[DFT (PBEsol)] rhombohedral FeCr3Mn2O8 in #166: largest spin moment on one atom = 3.701 μB
[hybrid DFT (HSE06)] hexagonal InCoLa3S7 in #173, ferromagnetic order: largest spin moment on one atom = 1.182 μB
[HISS] monoclinic ordered In0.75Al0.25As in #6, Cd substitutional on Al (Cd_Al) (site 1 of 2), 1/4 substitution: largest spin moment on one atom = 0.092 μB
[r2SCAN+rVV10] orthorhombic CoLuH3 in #63, (100) surface, 3.5 Å slab: largest spin moment on one atom = 0.975 μB
[WC] β-CrPO4 in Cmcm, spins ferromagnetic: largest spin moment on one atom = 2.341 μB [measured: CrPO4 (Cmcm): ordered moment = 2.55 μB (for Cr, give or take 0.1, at 5 K, by neutron diffraction, on a powder)]
[hybrid DFT (HSE06)] AgMnInS3 in P1, -1% biaxial strain in the (001) plane: largest spin moment on one atom = 4.427 μB, energy relative to the unstrained cell = 1.247 meV/atom, mean in-plane stress, positive in tension = -0.834 GPa
[mBEEF] orthorhombic lead iron tantalate in #25 (remark: not the ground state): largest spin moment on one atom = 4.139 μB [measured: Pb2FeTaO6 (alloy, R3m): ordered moment = 3.08 μB (for Fe, 10 K, neutron powder diffraction)]
[MGGAC] orthorhombic ReCl2Br2 in #71: largest spin moment on one atom = 1.560 μB
[BLYP] monoclinic Cr2CaO6 in #12: largest spin moment on one atom = 0.959 μB
[DFT (r2SCAN)] Rb2NaCrF6 in Fm-3m: largest spin moment on one atom = 2.549 μB
[HLE16] orthorhombic CoMgO2 in #47: largest spin moment on one atom = 2.450 μB
[DFT (PBEsol)] orthorhombic Co2MnB4 in #71, spin spiral with a rotation angle of 90°: largest spin moment on one atom = 1.385 μB, energy relative to the parallel start = 8.012 meV per Mn atom, density of states within about 0.4 eV of the Fermi level = 0.460 states/eV per atom
[DFT (LDA)] NaVF3 in Imma: largest spin moment on one atom = 2.638 μB
[hybrid DFT (HSE06)] hexagonal CrMo2HfN4 in #187, ordered P-6m2 structure with 14% unlike-atom pairs: largest spin moment on one atom = 2.712 μB
[DFT (LDA)] orthorhombic MnCd3S3Se in #38: largest spin moment on one atom = 4.109 μB, magnetocrystalline anisotropy (positive for an easy axis) = -0.002 meV/atom, magnetocrystalline anisotropy per volume (positive for an easy axis) = -0.013 MJ/m³, orbital moment of the most magnetic element = 0.006 μB
[hybrid DFT (HSE06)] Sr3Fe2O4F2 in I4/mmm: largest spin moment on one atom = 3.713 μB
[MS0] monoclinic MnGeCl4 in #12, 2D sheet, 2L: largest spin moment on one atom = 4.555 μB
[HSE12s] VCrRbCl6, slab model of the (11-20) surface, about 9 Å thick, with iodine in place of the outermost chlorine: largest spin moment on one atom = 3.744 μB
[DFT (r2SCAN)] rhombohedral TmCsS2 in #166, ε_biax = +2% in the (0001) plane, all other strains zero: largest spin moment on one atom = 1.827 μB
[PBEsol+SOC] orthorhombic copper germanate: largest spin moment on one atom = 0.595 μB, largest orbital moment on one atom, in size = 0.038 μB
[DFT (r2SCAN)] hexagonal InCoY3S7 in #173: largest spin moment on one atom = 1.818 μB
[vdW-DF2] hexagonal vanadium diselenide in #186: largest spin moment on one atom = 1.038 μB
[LAK] rhombohedral RhOsSr2O6 in #148: largest spin moment on one atom = 2.151 μB
[DFT (r2SCAN)] orthorhombic Ga3InP2As2 in #25, neutral vacancy on the P sublattice (V_P) (next to 2 Ga and 2 In), cell size N_atoms = 32: largest spin moment on one atom = 0.100 μB
[hybrid DFT (HSE06)] Cu2GaFeO4 in P-6m2: largest spin moment on one atom = 4.172 μB
[r2SCAN+rVV10] trigonal PtSn2VS8 in #164, AFM, alternating (0001) planes: largest spin moment on one atom = 1.365 μB, energy relative to the ferromagnetic start = -1.33 meV per V atom
[r2SCAN0] trigonal Mn6Co3MgO16 in #156 (remark: not the ground state): largest spin moment on one atom = 2.804 μB
[MS0] PbMn2I6 in C2/m, sheet, 1 layer: largest spin moment on one atom = 4.525 μB
[DFT (PBEsol)] H2CoSO5 in C2/c: largest spin moment on one atom = 2.514 μB
[DFT (r2SCAN)] MnIn2SnO6 in R3, +3% biaxial strain in the (10-10) plane, other dimensions held: largest spin moment on one atom = 4.550 μB, energy relative to the unstrained cell = 22.71 meV/atom, mean in-plane stress, positive in tension = 9.506 GPa
[hybrid DFT (HSE06)] tetragonal InCoMn2N in #123, ε_biax = +2% in the (001) plane, all other strains zero: largest spin moment on one atom = 3.478 μB
[TM] cubic Ni2SrBaO6 in #225: largest spin moment on one atom = 0.540 μB